## silver chromium diselenide [P3̄m1, #164]
r2SCAN results
calculated least direct gap: 0.61 eV
observed: AgCrSe2 (R3m): smallest direct gap 0.84 eV (film, 100 nm, optical absorption edge)

## AgLiGeF₆ [P3̄1c, #163]
HSE06 results
calculated least direct gap: 4.62 eV

## ZrCaRb₂Se₄ [P2/m, #10]
HSE06 results
calculated least direct gap: 1.55 eV
calculated band gap with spin-orbit coupling: 1.49 eV

## K₂Cs₂TeO₅ [P4₂/mnm, #136]
HSE06 results
calculated least direct gap: 3.98 eV
calculated band gap with spin-orbit coupling: 3.95 eV
calculated least direct gap with spin-orbit coupling: 3.98 eV

## MnSr₂TlO₅ [P4/mmm, #123]
HSE06 results
calculated least direct gap: 2.52 eV
calculated band gap with spin-orbit coupling: 2.12 eV

## fluorophenol [P2₁, #4]
HSE06 results
calculated least direct gap: 4.98 eV
calculated band gap with spin-orbit coupling: 4.93 eV

## TiGe₂O₆ [Pbcn, #60]
HSE06 results
calculated least direct gap: 4.31 eV
calculated band gap with spin-orbit coupling: 4.23 eV
density: 5.65 g/cm³
energy above competing phases: 59 meV/atom

## PdZn₂Tl₃F₉ [P3̄m1, #164]
r2SCAN results
calculated least direct gap: 1.97 eV
calculated band gap with spin-orbit coupling: 1.86 eV

## Li2MgUTe4 [P2/m]
HSE06 results
calculated least direct gap: 1.64 eV

## UMgNa₂S₄ [P2/m, #10]
r2SCAN results
calculated least direct gap: 0.64 eV

## CdGeAsP [I212121]
GW (G0W0@r²SCAN) results
calculated least direct gap: 1.03 eV
quasiparticle weight at valence top: 0.75
quasiparticle weight at conduction bottom: 0.77
calculated band gap with spin-orbit coupling: 1.00 eV
calculated least direct gap with spin-orbit coupling: 1.00 eV

## Ba(OH)F [Pmn21]
r2SCAN results
calculated least direct gap: 5.10 eV

## PuAlSrO₆ [P3̄1c, #163]
r²SCAN+U results
calculated least direct gap: 1.96 eV
calculated band gap with spin-orbit coupling: 1.64 eV

## Pb2GdSbO6 [C2/m]
HSE06 results
calculated least direct gap: 3.44 eV
calculated band gap with spin-orbit coupling: 2.97 eV

## ThTe2 [P-3m1]
HSE06+D3 results
calculated least direct gap: 1.95 eV
calculated band gap with spin-orbit coupling: 1.42 eV
density: 7.32 g/cm³
energy above competing phases: 198 meV/atom

## C₁₈H₁₂BrNO₃ [P1, #1]
HSE06 results
calculated least direct gap: 3.24 eV
calculated band gap with spin-orbit coupling: 3.24 eV

## SnBe₂SiAs₄ [Pc, #7]
HSE06 results
calculated least direct gap: 1.45 eV
calculated band gap with spin-orbit coupling: 1.34 eV

## KCdAu₃C₆N₆ [P312, #149]
HSE06 results
calculated least direct gap: 2.97 eV
calculated band gap with spin-orbit coupling: 2.67 eV
calculated least direct gap with spin-orbit coupling: 2.67 eV

## La₅As₄N [I4, #79]
HSE06 results
calculated least direct gap: 0.55 eV
calculated band gap with spin-orbit coupling: 0.14 eV
calculated least direct gap with spin-orbit coupling: 0.40 eV

## PaAlCaO₅ [C2/c, #15]
HSE06 results
calculated least direct gap: 5.45 eV
calculated band gap with spin-orbit coupling: 5.19 eV
calculated least direct gap with spin-orbit coupling: 5.19 eV

## tungsten thiotetrachloride [P1̄, #2]
HSE06 results
calculated least direct gap: 2.76 eV
calculated band gap with spin-orbit coupling: 2.73 eV

## HfCsCl₅ [Immm, #71]
r²SCAN+rVV10 results
calculated least direct gap: 3.88 eV
calculated band gap with spin-orbit coupling: 3.58 eV

## Bi₂Ba₅O₂ [Ima2, #46]
HSE06 results
calculated least direct gap: 1.54 eV

## CeAsO₃ [P2₁/m, #11]
HSE06 results
calculated least direct gap: 3.53 eV